Calculated properties

## ScSbMn2O6 in R3
DFT (PBEsol) results
remark: not the ground state
lowest optical phonon at the zone centre (negative if imaginary): 124.6 cm⁻¹

## KAgCoCl6 in C2
r2SCAN+U+rVV10 results
energy of formation: -0.98 eV/atom

## La4V5Si4O22 in P-1
r2SCAN+U results
mean electron mass: 1.80 m_e

## tetragonal AgLaCa in I4mm, on the lattice of CaLaZn
DFT (PBEsol) results
mean distance to the nearest neighbour: 3.138 Å
mean distance from the Ag site to its 8 nearest neighbours: 3.150 Å

## tetragonal Cu<sub>4</sub>ScY<sub>3</sub> in P4/mmm
DFT (r2SCAN) results
mean Bader charge (Y): 1.49 e
mean Bader charge (Sc): 1.49 e
mean Bader charge (Cu): -1.49 e

## tetragonal IrUSi<sub>3</sub> in I4mm, (001)-oriented surface, outermost layer U, subsurface Si
DFT (r2SCAN) results
work function: 3.38 eV

## kyanite (Al2SiO5) in P-1
DFT (r2SCAN) results
percent change of axes for 1 percent of volume (a): 0.35
percent change of axes for 1 percent of volume (b): 0.34
percent change of axes for 1 percent of volume (c): 0.30

## tetragonal B<sub>2</sub>NP in I-42d, -1% uniaxial strain along [100]
hybrid DFT (HSE06) results
calculated smallest direct gap: 3.344 eV

## tetragonal TiZnN<sub>2</sub> in I-42d, (110)-oriented surface, outermost layer TiZnN2, subsurface TiZnN2, from the bulk band edges
DFT (r2SCAN) results
surface electron affinity: 2.74 eV

## La3Cu4ScO8 in P63/mmc
hybrid DFT (HSE06) results
calculated band gap: 3.58 eV

## monoclinic Cu<sub>2</sub>KH<sub>3</sub>Se<sub>2</sub>O<sub>10</sub> in C2/m
DFT (r2SCAN) results
mean electron mass: 8.20 m_e

## tetragonal ordered Sr<sub>0.5</sub>Ca<sub>0.5</sub>F<sub>2</sub> in I4<sub>1</sub>/amd
DFT (r2SCAN) results
lowest optical phonon at the zone centre (negative if imaginary): 119.1 cm⁻¹
mean electronic relative permittivity: 2.179
long-wavelength refractive index (mean over directions): 1.476
birefringence (extraordinary less ordinary index): -0.001

## orthorhombic SnSrS<sub>3</sub> in Pnma
r2SCAN with spin–orbit coupling results
remark: The undoped crystal's own electrons and holes change the coefficient by 10 μV/K or more up to 10¹⁸ per cm³ at 900 K, and the second set's often at heavier doping and lower temperature too. Those values hang on the gap, and on giving electrons and holes the same relaxation time. r2SCAN usually makes a gap too narrow. HSE06 gives these bands a gap of 1.61 eV
undoped Seebeck coefficient (a, 600 K): 535 μV/K
undoped Seebeck coefficient (a, 900 K): 397 μV/K
undoped Seebeck coefficient (b, 600 K): -407 μV/K
undoped Seebeck coefficient (b, 900 K): -321 μV/K
undoped Seebeck coefficient (c, 600 K): -998 μV/K
undoped Seebeck coefficient (c, 900 K): -670 μV/K

## film of BAs(110) on orthorhombic BaTiO<sub>3</sub>(100), coincidence cell 4
r2SCAN+rVV10 results
work of separation: 0.804 J/m²
shortest distance across: 1.39 Å
interface dipole: 0.687 eV

## rhombohedral ZnCo<sub>2</sub>RhSc<sub>4</sub> in R-3m
DFT (PBEsol) results
density of states within about 0.4 eV of the Fermi level: 0.582 states/eV per atom
largest spin moment on one atom: 0.000 μB
spin polarisation near the Fermi level: 1.93 %

## R-3m Ba3V2O8(0001) on Fd-3m ZnRh2O4(111)
r2SCAN+rVV10 with HSE06 band edges results
valence offset (film less substrate): -2.17 eV
conduction offset (film less substrate): 0.242 eV

## orthorhombic ZnBaCl<sub>4</sub> in Pbcn
r2SCAN+rVV10 results
mean electron mass: 0.51 m_e

## hexagonal Ni<sub>2</sub>Co<sub>3</sub>Fe in P-62m
DFT (r2SCAN) results
energy of formation: -0.01 eV/atom

## LaRuIr2Ga4 in R-3m
DFT (r2SCAN) results
electrons per atom (filled shells, La 5d): 2.1
band centre from the Fermi level (filled shells, La 5d): -2.14 eV
electrons per atom (filled shells, La 4f): 0.1
band centre from the Fermi level (filled shells, La 4f): -1.60 eV
electrons per atom (filled shells, Ru 4d): 7.5
band centre from the Fermi level (filled shells, Ru 4d): -2.26 eV

## orthorhombic FeB<sub>2</sub> in Pmmn
PET-OMat-S (machine-learned potential) results
volume: 7.6 Å³/atom
lab value: FeB2 (P6/mmm): volume 8.12 Å³/atom (diffraction)

## Ni7Au in Fm-3m
PBEsol+SOC results
density of states within about 0.2 eV of the Fermi level: 1.712 states/eV per atom
largest spin moment on one atom: 0.674 μB
largest orbital moment on one atom, in size: 0.062 μB

## rhombohedral MgCaP<sub>2</sub>Se<sub>6</sub> in R3
r2SCAN+rVV10 shifted to the HSE06 gap results
refractive index at 589 nm (across c): 2.72
refractive index at 589 nm (along c): 2.37

## monoclinic IrNiSb<sub>6</sub> in C2/m
r2SCAN+rVV10 results
states at the Fermi level: 0.39 per eV per atom

## NaPF6 in Fm-3m
r2SCAN+rVV10 results
bulk modulus: 30 GPa